r²SCAN predicts that orthorhombic Y4ZnGa3 [Pmm2] (remark: metallic, and in good metals electrons carry most of the heat) has a B/G ratio of 1.68, a longitudinal wave velocity of 4.76 km/s, a transverse speed of sound of 2.74 km/s, an average elastic wave velocity v_m of 3.04 km/s, a Debye temperature of 315 K and a minimum lattice contribution to the thermal conductivity of 0.69 W m⁻¹ K⁻¹. r²SCAN predicts that PdAu6In2 [C2/m] (remark: metallic, and in good metals electrons carry most of the heat) has a B/G ratio of 6.11, a longitudinal wave velocity of 3.24 km/s, a transverse speed of sound of 1.19 km/s, an average elastic wave velocity v_m of 1.35 km/s, a Debye temperature of 153 K and a minimum lattice contribution to the thermal conductivity of 0.46 W m⁻¹ K⁻¹. r2SCAN+rVV10 gives orthorhombic Sr2Pt2Sb [Immm] (remark: metallic, and in good metals electrons carry most of the heat) a B/G ratio of 2.17, a longitudinal wave velocity of 3.77 km/s, a transverse speed of sound of 2.01 km/s, an average elastic wave velocity v_m of 2.25 km/s, a Debye temperature of 231 K and a minimum lattice contribution to the thermal conductivity of 0.51 W m⁻¹ K⁻¹. r²SCAN predicts that tetragonal PrMn2Ge2 [I4/mmm] (remark: metallic, and in good metals electrons carry most of the heat) has a B/G ratio of 1.46, a longitudinal wave velocity of 4.78 km/s, a transverse speed of sound of 2.86 km/s, an average elastic wave velocity v_m of 3.16 km/s, a Debye temperature of 351 K and a minimum lattice contribution to the thermal conductivity of 0.81 W m⁻¹ K⁻¹. When PrMn2Ge2 (I4/mmm) is measured, the Debye temperature is 306 K (polycrystal, calorimetric, heat capacity). r2SCAN+rVV10 predicts that ZnInAlSe4 [I-4] has a B/G ratio of 1.83, a longitudinal wave velocity of 3.86 km/s, a transverse speed of sound of 2.17 km/s, an average elastic wave velocity v_m of 2.41 km/s, a Debye temperature of 244 K and a minimum lattice contribution to the thermal conductivity of 0.53 W m⁻¹ K⁻¹. r2SCAN+rVV10 predicts that monoclinic C6H16Cl2N2Pd [Cc] has a B/G ratio of 2.08, a longitudinal wave velocity of 3.43 km/s, a transverse speed of sound of 1.86 km/s, an average elastic wave velocity v_m of 2.07 km/s, a Debye temperature of 294 K and a minimum lattice contribution to the thermal conductivity of 0.90 W m⁻¹ K⁻¹. r²SCAN predicts that LaScZn2Ga2 [P-3m1] (remark: metallic, and in good metals electrons carry most of the heat) has a B/G ratio of 1.34, a longitudinal wave velocity of 5.03 km/s, a transverse speed of sound of 3.08 km/s, an average elastic wave velocity v_m of 3.40 km/s, a Debye temperature of 372 K and a minimum lattice contribution to the thermal conductivity of 0.84 W m⁻¹ K⁻¹. r²SCAN gives tetragonal EuNi9In2 [P4/mbm] (remark: metallic, and in good metals electrons carry most of the heat) a B/G ratio of 2.07, a longitudinal wave velocity of 5.06 km/s, a transverse speed of sound of 2.74 km/s, an average elastic wave velocity v_m of 3.06 km/s, a Debye temperature of 381 K and a minimum lattice contribution to the thermal conductivity of 1.0 W m⁻¹ K⁻¹. r²SCAN gives Ca2CoRhSn4 [Amm2] (remark: metallic, and in good metals electrons carry most of the heat) a B/G ratio of 1.64, a longitudinal wave velocity of 4.13 km/s, a transverse speed of sound of 2.39 km/s, an average elastic wave velocity v_m of 2.66 km/s, a Debye temperature of 283 K and a minimum lattice contribution to the thermal conductivity of 0.64 W m⁻¹ K⁻¹. r²SCAN gives hexagonal ScNi4B [P6/mmm] (remark: metallic, and in good metals electrons carry most of the heat) a B/G ratio of 2.21, a longitudinal wave velocity of 6.55 km/s, a transverse speed of sound of 3.48 km/s, an average elastic wave velocity v_m of 3.89 km/s, a Debye temperature of 514 K and a minimum lattice contribution to the thermal conductivity of 1.5 W m⁻¹ K⁻¹. r²SCAN predicts that CaLa3Mg4 [Pmmm] (remark: metallic, and in good metals electrons carry most of the heat) has a B/G ratio of 1.60, a longitudinal wave velocity of 3.99 km/s, a transverse speed of sound of 2.33 km/s, an average elastic wave velocity v_m of 2.59 km/s, a Debye temperature of 244 K and a minimum lattice contribution to the thermal conductivity of 0.48 W m⁻¹ K⁻¹. r²SCAN gives Eu5Rh2 [C2/c] (remark: metallic, and in good metals electrons carry most of the heat) a B/G ratio of 2.22, a longitudinal wave velocity of 2.69 km/s, a transverse speed of sound of 1.43 km/s, an average elastic wave velocity v_m of 1.59 km/s, a Debye temperature of 154 K and a minimum lattice contribution to the thermal conductivity of 0.32 W m⁻¹ K⁻¹.